Computed values

Formula & Symmetry & Method & Shear modulus (isotropic average) [GPa] & Isotropic modulus of elasticity E [GPa] & Isotropic transverse contraction ratio & Elastic stiffness c11 [GPa] & Elastic stiffness c12 [GPa] & Elastic stiffness c13 [GPa] & observed \\
\hline
calcium tungstate & I41/a, No. 88 & AM05 & 31.7 & 83.5 & 0.316 & 136 & 59.1 & 43.6 & shear modulus 37 GPa, Young's modulus 96 GPa, Poisson's ratio 0.29, C11 152.3 GPa (1.5 K, ultrasound velocities), C12 63.501 GPa (single crystal), C13 56.2 GPa (at 300 K) \\
alpha-titanium & - & r²SCAN+rVV10 & 54.1 & 141 & 0.303 & 193 & 89.2 & 77.7 & shear modulus 43 GPa (α hcp), Young's modulus 116 GPa (hcp), Poisson's ratio 0.32 (polycrystal, 295 K), C11 162 GPa (hexagonal, single crystal, 298 K), C12 92 GPa (α, hexagonal close-packed, single crystal, 298 K, adiabatic), C13 66 GPa (single crystal) \\
alpha-gallium nitride & - & r²SCAN0 & 123 & 309 & 0.259 & 392 & 145 & 106 & shear modulus 118 GPa, Young's modulus 287 GPa (wurtzite), Poisson's ratio 0.183 (298 K), C11 390 GPa (wurtzite), C12 145 GPa (wurtzite, single crystal, bulk), C13 106 GPa (wurtzite, single crystal, bulk) \\
cubic magnesium silicide & - & DFT-LDA & 49.1 & 115 & 0.175 & 124 & 26.5 & 26.5 & shear modulus 47.6 GPa (Voigt average from measured stiffnesses), Young's modulus 117 GPa, Poisson's ratio 0.18, C11 121 GPa (300 K), C12 22 GPa \\
2H-SnS2 & P-3m1 & OFR2 & 18.6 & 45.7 & 0.226 & 125 & 32.2 & 6.8 & - \\
alpha-tin & Fd-3m, No. 227 & SCAN & 22.7 & 57.9 & 0.272 & 63.6 & 31.6 & 31.6 & C11 69 GPa (inelastic neutron scattering), C12 29 GPa (diamond); Sn (I41/amd): Poisson's ratio 0.33 (293 K, annealed); Sn (body-centred tetragonal, I41/amd): Young's modulus 55 GPa; Sn (β, I41/amd): shear modulus 18.4 GPa (293 K) \\
monazite neodymium phosphate & - & B3LYP & 56.9 & 147 & 0.289 & 241 & 70.1 & 76.4 & shear modulus 61 GPa (polycrystal), Young's modulus 164 GPa (polycrystal) \\